| formula | space group | case | expt. | method | result |
|---|---|---|---|---|---|
| CaRhAg | Imma | - | - | r2SCAN meta-GGA | energy above the hull (EAH) 52 meV atom⁻¹; cohesion energy 3.78 eV atom⁻¹; electronic DOS g(EF) 0.73 per eV per atom; Sommerfeld constant without mass enhancement 5.16 mJ/(mol K²); D_calc 7.18 g cm⁻³ |
| ScTiCo4Al2 | P4/mmm | - | - | r2SCAN meta-GGA | energy above the hull (EAH) 0.0 meV atom⁻¹; cohesion energy 4.88 eV atom⁻¹; electronic DOS g(EF) 0.24 per eV per atom; Sommerfeld constant without mass enhancement 4.48 mJ/(mol K²); D_calc 6.21 g cm⁻³ |
| AuCuRhSc | Pmmm | - | - | PBEsol+DMFT | Sommerfeld constant 1.232 mJ/(mol K²) |
| PdSe2 | Pbcn | - | PdSe2 (distorted pyrite-type orthorhombic, Pbca): density = 6.77 g/cm³ | r2SCAN meta-GGA | energy above the hull (EAH) 110 meV atom⁻¹; cohesion energy 3.27 eV atom⁻¹; electronic DOS g(EF) 0.57 per eV per atom; Sommerfeld constant without mass enhancement 4.05 mJ/(mol K²); D_calc 7.04 g cm⁻³ |
| MgS | R3m | - | MgS (Fm-3m): heat capacity = 45.6 J/(mol K) (298.15 K, evaluated compilation) | r2SCAN meta-GGA | constant-volume heat capacity (Cv, 50 K) 8.2 J/(mol K); constant-volume heat capacity (Cv, 100 K) 21.2 J/(mol K); constant-volume heat capacity (Cv, 200 K) 37.6 J/(mol K); constant-volume heat capacity (Cv, 298 K) 43.6 J/(mol K); constant-volume heat capacity (Cv, 600 K) 48.2 J/(mol K); constant-volume heat capacity (Cv, 1000 K) 49.2 J/(mol K) |
| MnScSi₂ | Pbam | - | - | r2SCAN meta-GGA | energy above the hull (EAH) 7 meV atom⁻¹; cohesion energy 4.74 eV atom⁻¹; electronic DOS g(EF) 0.29 per eV per atom; Sommerfeld constant without mass enhancement 2.72 mJ/(mol K²); D_calc 4.36 g cm⁻³ |
| CaAsP | Pm | - | - | r2SCAN meta-GGA | constant-volume heat capacity (Cv, 50 K) 18.0 J/(mol K); constant-volume heat capacity (Cv, 100 K) 43.2 J/(mol K); constant-volume heat capacity (Cv, 200 K) 63.3 J/(mol K); constant-volume heat capacity (Cv, 298 K) 69.3 J/(mol K); constant-volume heat capacity (Cv, 600 K) 73.2 J/(mol K); constant-volume heat capacity (Cv, 1000 K) 74.4 J/(mol K) |
| CuBa₂TeO₆ | P1̄ | - | - | r2SCAN meta-GGA | phonon contribution to the entropy (T = 50 K) 25 J/(mol K); phonon contribution to the entropy (T = 100 K) 77 J/(mol K); phonon contribution to the entropy (T = 200 K) 172 J/(mol K); phonon contribution to the entropy (T = 298 K) 246 J/(mol K); phonon contribution to the entropy (T = 600 K) 401 J/(mol K); phonon contribution to the entropy (T = 1000 K) 524 J/(mol K) |
| Al₂Pd₆Sr₃ | Im3̄m | - | - | r2SCAN meta-GGA | energy above the hull (EAH) 44 meV atom⁻¹; cohesion energy 4.10 eV atom⁻¹; electronic DOS g(EF) 0.40 per eV per atom; Sommerfeld constant without mass enhancement 10.2 mJ/(mol K²); D_calc 6.87 g cm⁻³ |
| L12 PtNi3 | Pm-3m | +3% uniaxial strain along [110], other dimensions held | - | PBEsol+DMFT | Sommerfeld constant 42.96 mJ/(mol K²) |
| Ni₂Pt₅Co₂Pd | P2/m | uniaxial strain ε = +1% along [100] | - | PBEsol+DMFT | Sommerfeld constant 127.3 mJ/(mol K²) |
| Nb₅BaO₈ | P4/m | - | - | PBEsol+DMFT | Sommerfeld constant 5.10 mJ/(mol K²) |